With r²SCAN+rVV10, we obtain for Na4TlBr5 in No. 87 a ρ_calc of 4.10 g/cc, an energy relative to the most stable decomposition products of 34 meV/atom and an atomization energy per atom of 3.03 eV atom⁻¹.
With r2SCAN, we obtain for BaNiRuAs2 in No. 119 a ρ_calc of 7.16 g/cc, an energy relative to the most stable decomposition products of 38 meV/atom, an atomization energy per atom of 4.49 eV atom⁻¹ and a N(EF) of 0.67 per eV per atom.
With r²SCAN+rVV10, we obtain for KTi2VO6 in C2/m (remark: the magnetic order is undecided) a net magnetic moment μ of 0.20 μ_B/atom.
With PBE, we obtain for CaBe2Ge2 in No. 129 a V/N of 16.0 Å^3/atom. Experiment gives CaBe2Ge2 (P4/nmm) a volume of 16.03 Å³/atom (diffraction).
With PBEsol, we obtain for TiSnO4 in No. 13 a V/N of 11.0 Å^3/atom.
Calculations on RbKFe4O7 in No. 186 with r2SCAN yield a net magnetic moment μ of 0.00 μ_B/atom.
With MACE-MPA-0+D3(BJ) (machine-learned potential), we obtain for 3R-CuRhO2 ((0001)-plane biaxial strain: +1.6%) an E_strained − E_unstrained of 2.976 meV/atom and a mean in-plane normal stress in the tension-positive convention of 2.563 GPa.
Calculations on K2CuNbSe4 in No. 70 with the Bethe-Salpeter equation (on r²SCAN's bands) yield an Eb^BSE (lowest singlet exciton) of 0.715 eV and an E(S1) − E(T1) of 151.3 meV.
Calculations on the HfTaSi(110) surface in No. 69 (6.7 Å thick layer) with PBE yield a mean NN distance of 2.655 Å, an extent of the slab's atomic coordinates along the surface normal of 5.477 Å and a smallest interatomic separation of 2.581 Å.
With PBEsol, we obtain for LaSe in No. 225 (cell parameters taken from LaSb) a density of states within about 0.2 eV of the Fermi energy of 0.846 states/eV per atom, a Fermi velocity averaged over the Fermi surface of 5.011 10⁵ m/s, a G_Hill of 20.73 GPa, an isotropic Young's modulus in the Voigt–Reuss–Hill (VRH) scheme of 48.61 GPa, an elastic stiffness c11 of 60.83 GPa and an elastic stiffness c12 of 6.67 GPa.
With r2SCAN, we obtain for Mn2HfAl in No. 225 a ρ_calc of 8.43 g/cc, an atomization energy per atom of 4.30 eV atom⁻¹ and a N(EF) of 0.799 per eV per atom.
Calculations on CsVWO6 in No. 11 with r2SCAN yield an elastic shear modulus of 41 GPa and a Young modulus of 104 GPa.
With HSE06, we obtain for CaPbSb2I4 in P3m1 a calculated smallest direct band-gap energy Eg,dir of 0.99 eV.
With r2SCAN, we obtain for Ni3GaC in Pm-3m a net magnetic moment μ of 0.00 μ_B/atom.
With r2SCAN, we obtain for NbCoB in No. 62 (remark: the magnetic order is undecided) a net magnetic moment μ of 0.12 μ_B/atom.
Calculations on Mo5NiGe2 in I4/mcm (element: Ni) with r²SCAN, with a core hole yield an average Ni 2p3/2 core-electron binding energy (CEBE) in the core-hole approach of 852.77 eV and a ΔEB of Ni 2p3/2 (max − min over sites) of 0.00 eV.
With r²SCAN+rVV10, we obtain for AcMg2InSe5 in Cmc21 a calculated VBM–CBM gap of 1.59 eV.
With HSE06, we obtain for Mo4B2C3 in No. 194 a calculated VBM–CBM gap of 0.00 eV.
Calculations on Na3BiZnS4 in No. 160 with DD-r²SCANH with spin-orbit coupling yield an excess of the smallest direct bandgap over the fundamental bandgap at the DD-r2SCANH level of 0.13 eV.
With r2SCAN, we obtain for CdSnP8 in P1 a ρ_calc of 3.60 g/cc, an atomization energy per atom of 3.16 eV atom⁻¹ and a N(EF) of 0.052 per eV per atom.
With PBEsol, we obtain for LiCaMgGa in No. 216 a V/N of 20.3 Å^3/atom.
With PBEsol, we obtain for VSb2 in I4/mcm (on the lattice of TiSb2) a density of states within about 0.2 eV of the Fermi energy of 0.937 states/eV per atom, a spin polarization near EF of 0.00 %, a maximum local spin moment of 0.182 μ_B, an intraband plasma frequency ωp (isotropic average) of 3.149 eV, a basal-plane Drude plasma energy ħω_p of 2.948 eV and a c-axis Drude plasma frequency of 3.515 eV.
With PBEsol, we obtain for cubic Na3SbSe4 in I-43m (+1.5% biaxial strain in the (001) plane) a softest optical mode frequency at q = 0 (negative if unstable) of 55.38 1/cm.
With Boltzmann equation in PET-MAD, on a structure that the potential relaxed and DFT didn't, we obtain for BaBrCl in No. 38 (temperature: 300) a MLIP-BTE fraction of phonon thermal conductivity arising from intermode tunneling at 300 K of 31 %, a relative contribution of four-phonon processes to the scattering of heat-carrying modes at 300 K, from the Boltzmann transport equation with a machine-learned potential of 18 % and a phonon MFP at 50% of cumulative κL at 300 K from the Boltzmann transport equation with an MLIP of 6.4 nm.
Calculations on La8TiP in No. 5 with r2SCAN yield a ρ_calc of 6.06 g/cc, an atomization energy per atom of 4.11 eV atom⁻¹ and a N(EF) of 1.06 per eV per atom.
Calculations on Ba2NiC2 in No. 164 with r2SCAN yield a calculated VBM–CBM gap of 0.00 eV.
Calculations on Cu2CdO2 in C222 with r2SCAN yield a highest hole effective mass in any crystal direction of 2.53 m₀ and an energy separation between the highest and second-highest valence bands at the VBM k-point of 0.96 eV.
With r2SCAN, we obtain for UNCl in No. 129 a heat of formation of -2.04 eV atom⁻¹.
With r²SCAN+rVV10 with independent particles and HSE06's gap, at 589 nm, we obtain for Ba2CaMoO6 in Fm-3m an optical birefringence at λ = 589 nm (provided ħω is below the direct bandgap) of 0.000 and a n at 589 nm (for ħω < direct Eg) of 2.23.
With mBJ, we obtain for a neutral Li interstitial in AlSb in F-43m (32-atom cell) a calculated maximum gap around the Fermi energy of 1.692 eV and a calculated energy separation between the highest filled and lowest empty states of 0.000 eV. In experiments on undoped AlSb (F-43m), the band gap is 1.6 eV.
Calculations on Ca3As4 in Fdd2 with GW (G₀W₀@r²SCAN) yield a calculated VBM–CBM gap of 1.22 eV.
With HSE06, we obtain for CsCuO2 in No. 71 a calculated smallest direct band-gap energy Eg,dir of 3.21 eV.